{"compound": "Na2O2", "space_group": "P-62m", "method": "r²SCAN", "electronic contribution to the dielectric constant": 2.36, "frequency of the softest optical mode at the Brillouin-zone center [1/cm]": 163, "wavenumber of the highest vibrational mode at the Brillouin zone center with TO–LO splitting [1/cm]": 861, "mean polar phonon frequency [1/cm]": 254}
{"compound": "scheelite-type lead(II) tungstate", "method": "r²SCAN", "electronic contribution to the dielectric constant": 4.57, "lowest optic-mode frequency ω_opt,min [1/cm]": 59, "wavenumber of the highest vibrational mode at the Brillouin zone center with TO–LO splitting [1/cm]": 918, "expt.": "electronic permittivity = 4.3 (single crystal, in the basal plane, 293 K, infrared reflectivity oscillator fit)"}
{"compound": "thallium actinium selenide TlAcSe₂", "space_group": "I4₁/amd, tetragonal", "method": "r²SCAN", "electronic contribution to the dielectric constant": 7.22, "frequency of the softest optical mode at the Brillouin-zone center [1/cm]": 28, "highest phonon frequency [1/cm]": 176}
{"compound": "In₃Lu₃GeF₂₂", "space_group": "R3̄, rhombohedral", "method": "r²SCAN", "electronic contribution to the dielectric constant": 2.09, "frequency of the softest optical mode at the Brillouin-zone center [1/cm]": 50, "wavenumber of the highest vibrational mode at the Brillouin zone center with TO–LO splitting [1/cm]": 657}
{"compound": "SrCa3Sb2O", "space_group": "Imm2", "method": "r²SCAN", "electronic contribution to the dielectric constant": 7.58, "frequency of the softest optical mode at the Brillouin-zone center [1/cm]": 72, "wavenumber of the highest vibrational mode at the Brillouin zone center with TO–LO splitting [1/cm]": 413, "mean polar phonon frequency [1/cm]": 124}
{"compound": "matlockite-type SrClF", "space_group": "P4/nmm", "method": "r²SCAN", "electronic contribution to the dielectric constant": 2.76, "frequency of the softest optical mode at the Brillouin-zone center [1/cm]": 107, "wavenumber of the highest vibrational mode at the Brillouin zone center with TO–LO splitting [1/cm]": 376, "mean polar phonon frequency [1/cm]": 154, "expt.": "electronic permittivity = 2.645 (along c)"}
{"compound": "CuC₄N₃", "space_group": "Fdd2, orthorhombic", "method": "r²SCAN", "electronic contribution to the dielectric constant": 2.84, "frequency of the softest optical mode at the Brillouin-zone center [1/cm]": 11, "wavenumber of the highest vibrational mode at the Brillouin zone center with TO–LO splitting [1/cm]": 2308}
{"compound": "cesium lithium zirconium sulfide CsLiZrS₃", "space_group": "Cmcm, orthorhombic", "method": "r²SCAN", "electronic contribution to the dielectric constant": 5.60, "frequency of the softest optical mode at the Brillouin-zone center [1/cm]": 43, "wavenumber of the highest vibrational mode at the Brillouin zone center with TO–LO splitting [1/cm]": 505, "mean polar phonon frequency [1/cm]": 67}